Ba(AsF6)F (space group P-1) / r2SCAN shifted to the HSE06 gap / long-wavelength limit of the optical refractive index n_∞: 1.48 / electronic contribution to the dielectric constant: 2.20 / refractive index n (λ = 589 nm): 1.49 / static electronic birefringence: 0.024 / double refraction for 589 nm light: 0.025 / reciprocal dispersive power: 97
SmTbGeCl2 (space group P3m1) / r2SCAN+rVV10 shifted to the HSE06 gap / long-wavelength limit of the optical refractive index n_∞: 3.54 / electronic contribution to the dielectric constant: 12.5 / refractive index n (λ = 589 nm): 1.99 / static electronic birefringence: 1.182 / double refraction for 589 nm light: 1.468 / energy at which direct absorption first reaches 1 per micrometre: 0.83 eV
BaMgMo2O8 (space group P-3m1) / r2SCAN shifted to the HSE06 gap / long-wavelength limit of the optical refractive index n_∞: 1.85 / electronic contribution to the dielectric constant: 3.42 / refractive index n (λ = 589 nm): 1.89 / static electronic birefringence: 0.001 / double refraction for 589 nm light: 0.003 / reciprocal dispersive power: 33
Rb4U3SnO12 (space group Im-3m) / r2SCAN shifted to the HSE06 gap+SOC / long-wavelength limit of the optical refractive index n_∞: 2.16 / electronic contribution to the dielectric constant: 4.66 / refractive index n (λ = 589 nm): 2.29 / energy at which direct absorption first reaches 1 per micrometre: 2.41 eV / calculated absorption onset relative to the band gap: 0.09 eV / energy at which direct absorption first reaches 10 per micrometre: 3.39 eV
C32H28CaO14PbS4 (space group C2/m) / r2SCAN+rVV10 shifted to the HSE06 gap / long-wavelength limit of the optical refractive index n_∞: 1.79 / electronic contribution to the dielectric constant: 3.19 / refractive index n (λ = 589 nm): 1.83 / static electronic birefringence: 0.124 / double refraction for 589 nm light: 0.130 / reciprocal dispersive power: 24
CsSeH (cesium hydrogen selenide) (space group P21/m) / r2SCAN+rVV10 shifted to the HSE06 gap / long-wavelength limit of the optical refractive index n_∞: 1.87 / electronic contribution to the dielectric constant: 3.51 / refractive index n (λ = 589 nm): 1.93 / static electronic birefringence: 0.105 / double refraction for 589 nm light: 0.112 / reciprocal dispersive power: 23
PbIn2PuO8 (space group Cmmm) / r2SCAN shifted to the HSE06 gap / long-wavelength limit of the optical refractive index n_∞: 2.27 / electronic contribution to the dielectric constant: 5.16 / refractive index n (λ = 589 nm): 2.45 / static electronic birefringence: 0.270 / double refraction for 589 nm light: 0.419 / energy at which direct absorption first reaches 1 per micrometre: 2.24 eV
BaSrMnS3 (space group Pnma) / r2SCAN+rVV10 shifted to the HSE06 gap / long-wavelength limit of the optical refractive index n_∞: 2.23 / electronic contribution to the dielectric constant: 4.98 / refractive index n (λ = 589 nm): 2.34 / static electronic birefringence: 0.017 / double refraction for 589 nm light: 0.027 / reciprocal dispersive power: 14
Am2(CO3)2(C2O4)·2H2O (space group Amm2) / r2SCAN shifted to the HSE06 gap / long-wavelength limit of the optical refractive index n_∞: 1.56 / electronic contribution to the dielectric constant: 2.43 / refractive index n (λ = 589 nm): 1.58 / static electronic birefringence: 0.018 / double refraction for 589 nm light: 0.030 / reciprocal dispersive power: 34
Rb2TeCl4F2 (space group C2/m) / r2SCAN+rVV10 shifted to the HSE06 gap / long-wavelength limit of the optical refractive index n_∞: 1.90 / electronic contribution to the dielectric constant: 3.59 / refractive index n (λ = 589 nm): 1.98 / static electronic birefringence: 0.326 / double refraction for 589 nm light: 0.416 / reciprocal dispersive power: 13
Na2CaCeF8 (space group I-4m2) / r2SCAN shifted to the HSE06 gap / long-wavelength limit of the optical refractive index n_∞: 1.54 / electronic contribution to the dielectric constant: 2.36 / refractive index n (λ = 589 nm): 1.56 / static electronic birefringence: 0.009 / double refraction for 589 nm light: 0.010 / reciprocal dispersive power: 34
SrScO(AsO4) (space group C2/c) / r2SCAN shifted to the HSE06 gap / long-wavelength limit of the optical refractive index n_∞: 1.80 / electronic contribution to the dielectric constant: 3.25 / refractive index n (λ = 589 nm): 1.83 / static electronic birefringence: 0.129 / double refraction for 589 nm light: 0.141 / reciprocal dispersive power: 44
anti-PbCl2-type cesium sulfide / r2SCAN+rVV10 shifted to the HSE06 gap / long-wavelength limit of the optical refractive index n_∞: 1.98 / electronic contribution to the dielectric constant: 3.91 / refractive index n (λ = 589 nm): 2.07 / static electronic birefringence: 0.032 / double refraction for 589 nm light: 0.045 / reciprocal dispersive power: 14
Ba2Co(SeO3)2Cl2 (space group Pnnm) / r2SCAN+U shifted to the HSE06 gap / long-wavelength limit of the optical refractive index n_∞: 1.84 / electronic contribution to the dielectric constant: 3.37 / refractive index n (λ = 589 nm): 1.86 / static electronic birefringence: 0.068 / double refraction for 589 nm light: 0.074 / reciprocal dispersive power: 42
Cs2BaOsO6 (space group Fm-3m) / r2SCAN shifted to the HSE06 gap / long-wavelength limit of the optical refractive index n_∞: 2.24 / electronic contribution to the dielectric constant: 5.03 / refractive index n (λ = 589 nm): 2.45 / energy at which direct absorption first reaches 1 per micrometre: 2.69 eV / calculated absorption onset relative to the band gap: 0.41 eV / energy at which direct absorption first reaches 10 per micrometre: 3.05 eV
Yb3Al5O12 garnet / r2SCAN shifted to the HSE06 gap / long-wavelength limit of the optical refractive index n_∞: 1.73 / electronic contribution to the dielectric constant: 3.01 / refractive index n (λ = 589 nm): 1.75 / reciprocal dispersive power: 74 / energy at which direct absorption first reaches 1 per micrometre: 5.05 eV / calculated absorption onset relative to the band gap: 0.00 eV [experiment: refractive index = 1.83 (garnet, at 1060 nm)]
Ba4AgAuO6 (space group Cmcm) / r2SCAN shifted to the HSE06 gap / long-wavelength limit of the optical refractive index n_∞: 2.20 / electronic contribution to the dielectric constant: 4.85 / refractive index n (λ = 589 nm): 2.33 / static electronic birefringence: 0.082 / double refraction for 589 nm light: 0.084 / reciprocal dispersive power: 11
C13H9ClN2O2S (space group P-1) / r2SCAN+rVV10 shifted to the HSE06 gap / long-wavelength limit of the optical refractive index n_∞: 1.88 / electronic contribution to the dielectric constant: 3.52 / refractive index n (λ = 589 nm): 1.96 / static electronic birefringence: 0.537 / double refraction for 589 nm light: 0.659 / reciprocal dispersive power: 13
PbCrSeO6 (space group C2) / r2SCAN shifted to the HSE06 gap / long-wavelength limit of the optical refractive index n_∞: 2.29 / electronic contribution to the dielectric constant: 5.27 / refractive index n (λ = 589 nm): 2.38 / static electronic birefringence: 0.178 / double refraction for 589 nm light: 0.190 / energy at which direct absorption first reaches 1 per micrometre: 2.02 eV
LiOH (lithium hydroxide) (space group P4/nmm) / r2SCAN+rVV10 shifted to the HSE06 gap / long-wavelength limit of the optical refractive index n_∞: 1.47 / electronic contribution to the dielectric constant: 2.16 / refractive index n (λ = 589 nm): 1.48 / static electronic birefringence: 0.018 / double refraction for 589 nm light: 0.014 / reciprocal dispersive power: 60 [experiment: refractive index = 1.464 (at 589 nm)]
K2Ca2BiSb (space group P4mm) / r2SCAN shifted to the HSE06 gap+SOC / long-wavelength limit of the optical refractive index n_∞: 2.57 / electronic contribution to the dielectric constant: 6.61 / refractive index n (λ = 589 nm): 3.27 / static electronic birefringence: 0.042 / double refraction for 589 nm light: 0.056 / energy at which direct absorption first reaches 1 per micrometre: 1.70 eV
Y2NBr3 (space group C2/m) / r2SCAN+rVV10 shifted to the HSE06 gap / long-wavelength limit of the optical refractive index n_∞: 2.07 / electronic contribution to the dielectric constant: 4.27 / refractive index n (λ = 589 nm): 2.13 / static electronic birefringence: 0.057 / double refraction for 589 nm light: 0.067 / reciprocal dispersive power: 22
BaV2F6 (space group P-31m) / r2SCAN+U shifted to the HSE06 gap / long-wavelength limit of the optical refractive index n_∞: 1.50 / electronic contribution to the dielectric constant: 2.25 / refractive index n (λ = 589 nm): 1.51 / static electronic birefringence: 0.005 / double refraction for 589 nm light: 0.006 / reciprocal dispersive power: 66
TlLu2F7 (space group Cmmm) / r2SCAN shifted to the HSE06 gap / long-wavelength limit of the optical refractive index n_∞: 1.59 / electronic contribution to the dielectric constant: 2.53 / refractive index n (λ = 589 nm): 1.61 / static electronic birefringence: 0.008 / double refraction for 589 nm light: 0.008 / reciprocal dispersive power: 58
Sr3ZnPtO6 (space group R-3c) / r2SCAN shifted to the HSE06 gap / long-wavelength limit of the optical refractive index n_∞: 2.04 / electronic contribution to the dielectric constant: 4.18 / refractive index n (λ = 589 nm): 2.09 / static electronic birefringence: 0.094 / double refraction for 589 nm light: 0.105 / reciprocal dispersive power: 32
K7Fe5S10 (space group C2/c) / r2SCAN+rVV10 shifted to the HSE06 gap / long-wavelength limit of the optical refractive index n_∞: 2.12 / electronic contribution to the dielectric constant: 4.50 / refractive index n (λ = 589 nm): 2.30 / static electronic birefringence: 0.341 / double refraction for 589 nm light: 0.522 / energy at which direct absorption first reaches 1 per micrometre: 2.35 eV
Ra2CoMoO6 (space group Fm-3m) / r2SCAN+U shifted to the HSE06 gap / long-wavelength limit of the optical refractive index n_∞: 2.32 / electronic contribution to the dielectric constant: 5.39 / refractive index n (λ = 589 nm): 2.45 / reciprocal dispersive power: 13 / energy at which direct absorption first reaches 1 per micrometre: 3.27 eV / calculated absorption onset relative to the band gap: 0.23 eV
BaAs (space group Immm) / r2SCAN+rVV10 shifted to the HSE06 gap / long-wavelength limit of the optical refractive index n_∞: 2.68 / electronic contribution to the dielectric constant: 7.20 / refractive index n (λ = 589 nm): 3.02 / static electronic birefringence: 0.321 / double refraction for 589 nm light: 0.639 / energy at which direct absorption first reaches 1 per micrometre: 1.37 eV
MgCrCl4 (space group C2/c) / r2SCAN+U+rVV10 shifted to the HSE06 gap / long-wavelength limit of the optical refractive index n_∞: 1.75 / electronic contribution to the dielectric constant: 3.07 / refractive index n (λ = 589 nm): 1.78 / static electronic birefringence: 0.058 / double refraction for 589 nm light: 0.068 / reciprocal dispersive power: 36
Li2PaCl6 (space group P42/mnm) / r2SCAN shifted to the HSE06 gap / long-wavelength limit of the optical refractive index n_∞: 1.71 / electronic contribution to the dielectric constant: 2.93 / refractive index n (λ = 589 nm): 1.73 / static electronic birefringence: 0.026 / double refraction for 589 nm light: 0.028 / reciprocal dispersive power: 45
Sm6US12 (space group R-3) / r2SCAN+rVV10 shifted to the HSE06 gap / long-wavelength limit of the optical refractive index n_∞: 2.53 / electronic contribution to the dielectric constant: 6.40 / refractive index n (λ = 589 nm): 2.78 / static electronic birefringence: 0.044 / double refraction for 589 nm light: 0.079 / energy at which direct absorption first reaches 1 per micrometre: 2.39 eV
KIn2AlCl6 (space group P-3m1) / r2SCAN+rVV10 shifted to the HSE06 gap / long-wavelength limit of the optical refractive index n_∞: 1.81 / electronic contribution to the dielectric constant: 3.28 / refractive index n (λ = 589 nm): 1.87 / static electronic birefringence: 0.035 / double refraction for 589 nm light: 0.044 / reciprocal dispersive power: 21